Simulation summary

Calculations on Zr2PdGe2 (C2/m) with DFT-r2SCAN yield a computed energy band gap of 0.00 eV.

With HSE12, we obtain for Ca4 Mg1 Se5 (R-3m, rhombohedral) a computed energy band gap of 3.34 eV.

Calculations on B4 Hf1 Y1 (P6/mmm, hexagonal) (2 + 2 superlattice) with rMS-RPBEl yield a computed energy band gap of 0.00 eV.

Measurements on BaAl2O4 (P63) find an optical gap of 6.5 eV (roughly, at 10 K, by ultraviolet excitation spectroscopy, on a powder). With DFT-HSE06, we obtain for paraelectric BaAl2O4 a computed energy band gap of 5.61 eV.

With r2SCANh, we obtain for cubic SiAs2 a computed energy band gap of 0.00 eV.

Calculations on Zn3(TeO3)2Cl2 (C2/m) with DFT-HSE06 yield a computed energy band gap of 4.08 eV.

In the lab, bulk Al2 S3 (wurtzite) shows a band gap of 4.1 eV (298 K). Calculations on a (100) slab of Al2 S3 (C2/m, monoclinic) (22.3 Å film) with DFT-HSE06 yield a computed energy band gap of 2.66 eV.

Calculations on Zr4ON (I41md) with DFT-HSE06 yield a computed energy band gap of 0.00 eV.

In the lab, Bi2 Cl1 La1 O4 (P21/c) shows a band gap of 2.79 eV (powder, optical absorption edge). Calculations on Bi2 Cl1 La1 O4 (P4/mmm, tetragonal) with DFT-HSE06 yield a computed energy band gap of 2.20 eV.

Calculations on Cd2 Se1 Te2 Zn1 (Cmc2_1, orthorhombic) with r2SCAN+rVV10 yield a computed energy band gap of 1.32 eV.

Calculations on KLi3B4O8 (R-3) with DFT-HSE06 yield a computed energy band gap of 7.11 eV.

With DFT-HSE06, we obtain for Hf1 Pa1 Se4 (C2/m, monoclinic) a computed energy band gap of 1.48 eV.

Calculations on Nb1 S8 Ti3 (R-3m, rhombohedral) with r2SCAN+rVV10 yield a computed energy band gap of 0.00 eV.

In experiments on Nb3Sb (Pm-3n), the band gap is 0 eV (A15, a metal, no gap). Calculations on Cr3Si-type Nb3Sb with DFT-r2SCAN yield a computed energy band gap of 0.00 eV.

Calculations on Na2PbUCl8 (P2/m) with DFT-HSE06 yield a computed energy band gap of 2.81 eV.

Calculations on B2 Ba2 O6 V1 (C2/m, monoclinic) with r2SCAN+U yield a computed energy band gap of 2.87 eV.

Calculations on Co5 Ni1 Ti1 (P4/mmm, tetragonal) with optB86b-vdW+SOC yield a computed energy band gap of 0.00 eV.

Calculations on ordered Mg0.5Zn0.5S (I-42d, tetragonal) with DFT-HSE06 yield a computed energy band gap of 3.94 eV.

Calculations on Eu2Pd4AsP3 (Amm2) with DFT-HSE06 yield a computed energy band gap of 0.00 eV.

With DFT-HSE06, we obtain for Cs3Ag2Cl2F5 (I4/mmm) a computed energy band gap of 0.23 eV.

Calculations on Ba1 Co2 In9 (P6/mmm, hexagonal) with DFT-r2SCAN yield a computed energy band gap of 0.00 eV.

With DFT-r2SCAN, we obtain for Nb36IrSi23 (Pmm2) a computed energy band gap of 0.00 eV.

With HISS, we obtain for a nanosheet of Hf1 Se6 Ti1 V1 (Cm, monoclinic) (2 layers) a computed energy band gap of 0.00 eV.

Calculations on Ag1 K1 N1 O4 Rb1 (P2, monoclinic) with DFT-r2SCAN yield a computed energy band gap of 1.08 eV.